Laboratory data

## Cr2Ag2O7 (P-1, Z = 2, diffraction)
Measured results
unit-cell volume: 302.4 Å³, or 13.74 Å³ per atom

## GdOs2 (P63/mmc, 12 atoms per cell)
Measured results
unit-cell volume: 216.5 Å³, or 18.05 Å³ per atom